Values from experiment

Rb2CrO4 (Pnma, Z = 4, diffraction) was studied experimentally, and its unit cell volume equals 540.6 Å³.
As measured, La2O3 (cubic, Ia-3, 80 atoms per cell) is found to have a unit cell volume of 1466 Å³.
As measured, Hg(CN)2 (F1_1 type, I-42d, 40 atoms per cell) is found to have a unit cell volume of 842.9 Å³.
As measured, Sr2NbAlO6 (Fm-3m, 40 atoms per cell, experimental cell edge) is found to have a unit cell volume of 472 Å³.
UCuPO (P4/nmm, Z = 2, 153 K, diffraction) was studied experimentally, and its unit cell volume equals 117.6 Å³.
CdHg2 (C11b, I4/mmm, 6 atoms per cell) was studied experimentally, and its unit cell volume equals 135.3 Å³.
CoNb4Se8 (2x2 ordered Co-intercalated 2H-NbSe2, P63/mmc, 26 atoms per cell, 5 K, single crystal neutron diffraction) was studied experimentally, and its unit cell volume equals 508.6 Å³.
C5H10O6N2 (P21, 46 atoms per cell, 80 K, diffraction) was studied experimentally, and its unit cell volume equals 414.3 Å³.
As measured, AgFeS2 (lenaite, tetragonal, I-42d, Z = 4) is found to have a unit cell volume of 328.9 Å³.
Rb2NiF4 (tetragonal, I4/mmm, 14 atoms per cell, X-ray powder diffraction) was studied experimentally, and its unit cell volume equals 229 Å³.
Fe3B (Pnma, 16 atoms per cell, polycrystal, X-ray and electron diffraction) was studied experimentally, and its unit cell volume equals 160.9 Å³.
KNiF3 (perovskite, Pm-3m, 5 atoms per cell, 298 K, X-ray powder diffraction) was studied experimentally, and its unit cell volume equals 64.61 Å³.